First-principles data

| formula | symmetry | system | theory | result | measured |
|---|---|---|---|---|---|
| monoclinic ordered ZnTe0.5S0.5 | Cm, No. 8 | - | DFT (r2SCAN) | formation energy -0.72 eV per atom | - |
| rhombohedral nickel selenide | - | - | hybrid DFT (HSE06) | computed band gap 0.00 eV | - |
| orthorhombic magnesium tin nitride | - | temperature: 300, grain: 1 | Boltzmann equation in the hybrid HSE06 | mean lattice thermal conductivity at 300 K by the Boltzmann equation in HSE06 46.67 W/(m K); lattice thermal conductivity in its worst direction at 300 K by the Boltzmann equation in HSE06 44.82 W/(m K); ratio of the best direction's lattice thermal conductivity to the worst's at 300 K by the Boltzmann equation in HSE06 1.09; mean width of the phonons, as a share of their frequency, at 300 K by the Boltzmann equation in HSE06 0.36 %; share of the lattice thermal conductivity that is tunnelling between modes at 300 K by the Boltzmann equation in HSE06 0.20 %; mean lattice thermal conductivity in grains of 1 nm at 300 K by the Boltzmann equation in HSE06 0.859 W/(m K) | - |
| monoclinic C5H5Cl3Ti | P21/m, No. 11 | under 2 GPa pressure | HSE06+D3(BJ) | volume 12.4 Å³ per atom | C5H5Cl3Ti (P21/m) at ambient pressure: volume = 14.71 Å³/atom (296 K, diffraction) |
| rhombohedral FrTlCl2 | R-3m, No. 166 | - | r2SCAN+rVV10 | electrons per atom (filled shells, Tl 6s) 1.9; band centre from the valence band top (filled shells, Tl 6s) -2.99 eV; electrons per atom (filled shells, Tl 6p) 0.7; electrons per atom (filled shells, Cl 3p) 5.6; band centre from the valence band top (filled shells, Cl 3p) -1.38 eV | - |
| tetragonal Lu2HfN2S2 | I4/mmm, No. 139 | keeping the Ce2HfN2S2 lattice | hybrid DFT (HSE06) | computed band gap 1.96 eV | - |
| orthorhombic GaSnF5 | Immm, No. 71 | - | DFT (r2SCAN) | shear modulus 21.3 GPa; Young's modulus 58.7 GPa; Poisson ratio 0.38; density 4.28 g/cm³; hydrostatic bulk modulus 76.7 GPa; universal anisotropy index 13 | - |
| tetragonal MgXe2 | P4/nmm, No. 129 | - | r2SCAN+rVV10 | field gradient Vzz (Mg) 1.40 ×10²¹ V/m²; field gradient's asymmetry (Mg) 0.00; quadrupole coupling size (Mg) 6.73 MHz; highest NQR line (Mg) 2.02 MHz | - |
| Cr3Se2S2 | C2/m | - | DFT (r2SCAN) | states at the Fermi level per eV per atom of its element (Cr 3d) 0.39; states at the Fermi level per eV per atom of its element (Se 4p) 0.14; states at the Fermi level per eV per atom of its element (S 3p) 0.15 | - |
| orthorhombic C6H18AlCl3N2 | Pnma, No. 62 | - | HSE06+D3 | computed smallest direct gap 7.430 eV | - |
| tetragonal Mg2Cu2In | P4/mbm, No. 127 | - | DFT (r2SCAN) | resistivity times mean free path along worst axis 15.4 ×10⁻¹⁶ Ω m² | - |
| SrCr4Se8 | R-3m | - | r2SCAN+rVV10 | net magnetic moment 0.81 μB per atom | - |